First-principles data

Q: What does MACE-MPA-0 (machine-learned potential) give for Sc$_4$As$_3$Te in Cmmm?
A: The lowest optical phonon frequency at Γ (imaginary shown as negative) is 80.45 cm⁻¹.

Q: What does r2SCAN0 give for Zn4HgSeTe4 in P1 (+2.4% biaxial strain in the (001) plane)?
A: The calculated E$_g$ is 2.25 eV.

Task: estimate the r2SCAN+rVV10 result for Fr$_4$CdAs$_2$ in R$\bar{3}$m.
Answer: conduction-band effective mass parallel to the ab plane 0.22 m₀ and electron effective mass m$_e$* along the c direction 0.24 m₀

Q: What does r2SCAN give for Ti$_2$MoPt in P4/mmm?
A: The Ti–Mo nearest-neighbor distance is 2.72 Å and the Ti–Pt nearest-neighbor distance is 2.72 Å.

Task: estimate the r2SCAN+U result for LuBi$_2$O$_4$Cl in P4/mmm.
Answer: mean atomic volume 16.4 Å³ per atom
As measured, it has a volume of 16.18 Å³/atom (diffraction).

Q: What does r2SCAN give for Ra$_2$LaIrO$_6$ in Fm$\bar{3}$m?
A: The unscreened Drude plasma frequency ħω_p is 1.60 eV, the energy of the lowest plasmon mode is 0.90 eV, the width of the transparent window on the high-energy side of the plasmon is 1.19 eV, the percentage of solar radiation absorbed by an opaque slab is 80 %, the visible light transmission (VLT) through a 10 nm film is 80 % and the average imaginary part of the interband relative permittivity (800–2500 nm) is 0.20.

Q: What does r2SCAN give for Ba2GeO4 in P21/c?
A: The convex hull distance ΔE$_{hull}$ is 56 meV per atom, the cohesion energy is 5.42 eV per atom and the density is 4.95 g/cm3.
In experiments on Ba2GeO4 (orthorhombic, Pnma), the density is 5.71 g/cm³.

Q: What does r2SCAN give for K$_2$Pd(OH)$_6$ in R$\bar{3}$?
A: The mean K Bader volume is 18.1 Å^3, the mean Pd Bader volume is 10.9 Å^3, the mean O Bader volume is 15.0 Å^3 and the mean H Bader volume is 2.0 Å^3.

Task: estimate the LDA result for LuSbO$_4$ in Cmmm.
Answer: incompressibility 192 GPa

Task: estimate the r2SCAN+rVV10 result for Ba$_2$Bi$_2$O$_2$Se$_3$ in C2/m.
Answer: electron occupation of the 5p subshell per barium atom 5.9, barycentre of the filled part of the Ba 5p band referenced to the valence band edge E$_v$ -11.81 eV, electron occupation of the 6s subshell per bismuth atom 1.8, barycentre of the filled part of the Bi 6s band referenced to the valence band edge E$_v$ -9.63 eV, electron occupation of the 6p subshell per bismuth atom 1.9 and barycentre of the filled part of the Bi 6p band referenced to the valence band edge E$_v$ -3.42 eV

Q: What does r2SCAN+rVV10 give for Bi$_2$SiTe$_5$ in P$\bar{1}$?
A: The density is 6.57 g/cm3, the signed distance to the hull of all other phases (positive above) is 37 meV per atom and the cohesion energy is 2.99 eV per atom.

Task: estimate the r2SCAN with HSE06 band edges result for Te vacancy in BaWTeO5F2 in P21/c (remark: further charges may be stable).
Answer: transition level ε(2+/0) measured from the VBM 1.10 eV, transition level ε(2+/0) measured down from the CBM 3.43 eV, transition level ε(0/2-) measured from the VBM 1.59 eV, transition level ε(0/2-) measured down from the CBM 2.94 eV, transition level ε(2-/3-) measured from the VBM 2.74 eV and transition level ε(2-/3-) measured down from the CBM 1.80 eV